Computed values

[HSE06] magnesium aluminum oxide spinel, uniaxial strain ε = -0.75% along [111]: cell length a = 8.067 Å, ρ = 3.600 g/cm^3, mean nearest-neighbor separation = 1.915 Å, d_min(Al–first shell) = 1.912 Å, longest Al bond length in the first coordination shell = 1.917 Å, average lateral strain = 0.149 % [measured: unstrained MgAl2O4 (face-centred cubic, Fd-3m): a = 8.083 Å; unstrained MgAl2O4 (spinel, Fd-3m): density 3.55 g/cm³ (specific gravity of mineral)]
[r²SCAN] La₂YRu in Pnma: Vzz(Ru) = 5.68 ×10²¹ V/m², η of the EFG at Ru = 0.60, absolute value of eQV_zz/h at the ruthenium nucleus = 63.2 MHz, highest Ru NQR frequency = 17.8 MHz
[r2SCAN+rVV10] HgZn₅O₆ in P31m: modulus of elasticity in shear = 31 GPa, Young's modulus E = 87 GPa
[r²SCAN] rock-salt magnesia, interstitial gallium diffusion, triply positive: ΔEm for 3D migration = 0.74 eV
[r²SCAN] Ca₂MgF₆ in P4₂/mnm, T = 600 K: median phonon mean free path for heat conduction = 3.0 nm, median group velocity vg of the heat carriers = 3.0 km/s, median heat-carrier lifetime = 0.85 ps
[PET-OMat-S (machine-learned potential)] SrCu in R-3m, under biaxial strain of +0.75% in the (0001) plane: V/N = 31.3 Å^3/atom
[r²SCAN] ScPtP in P-6m2: width of the photon-energy range with hyperbolic dispersion = 0.00 eV, mean imaginary part of the interband dielectric function from 800 to 2500 nm = 13
[r²SCAN] interfacial N occupying an Ge-or-Si site in the C49-TiSi₂(010)/Si₀.₅Ge₀.₅(001) contact, 1.62×10¹⁴/cm² (remark: another sort of site lies lower; an idealized interface; this method failed its lab check): substitutional impurity energy on the germanium site in the bulk region of Si₀.₅Ge₀.₅, referenced to the principal interface site = 2.50 eV, ΔE (interstitial in Si₀.₅Ge₀.₅ interior minus main interface site) = 1.76 eV, relative energy (Ge-site substitution in the 6th Si₀.₅Ge₀.₅ atomic layer vs. main interfacial site) = 2.49 eV, energy to move the dopant from the main interface site to the Si site in the third atomic layer of Si₀.₅Ge₀.₅ = 1.17 eV, energy with respect to the main interfacial site when replacing silicon in the first atomic layer of Si₀.₅Ge₀.₅ = 0.60 eV, energy with respect to the main interfacial site when replacing germanium in the first atomic layer of Si₀.₅Ge₀.₅ = 0.48 eV
[r2SCAN-L] Nb₃Te₅ in P1: calculated HOMO-LUMO gap = 0.000 eV
[r2SCAN+SOC] CdAsP in I212121, holes (remark: The undoped crystal's own electrons and holes change the coefficient by 10 μV/K or more up to 10¹⁸ per cm³ at 900 K, and the second set's often at heavier doping and lower temperature too. Those values hang on the gap, and on giving electrons and holes the same relaxation time. r2SCAN usually makes a gap too narrow. HSE06 gives these bands a gap of 1.16 eV): Seebeck coefficient α for a doping density of 1e+18/cm³ at room temperature = 525 μV K⁻¹, Seebeck coefficient α for a doping density of 1e+19/cm³ at room temperature = 329 μV K⁻¹, Seebeck coefficient α for a doping density of 1e+20/cm³ at room temperature = 147 μV K⁻¹, Seebeck coefficient α for a doping density of 1e+21/cm³ at room temperature = 36 μV K⁻¹
[HSE06+SOC] cubic indium(III) phosphide in F-43m: Seebeck coefficient S of the undoped material at 900 K = -478 μV K⁻¹
[r²SCAN] α-PbO2-type magnesium fluoride (remark: without LO-TO splitting): highest-frequency Γ mode without LO–TO splitting = 535 cm^-1 [measured: MgF2 (rutile, P42/mnm): highest zone-centre phonon 511.2 cm⁻¹ (single crystal, 300 K, Raman spectroscopy)]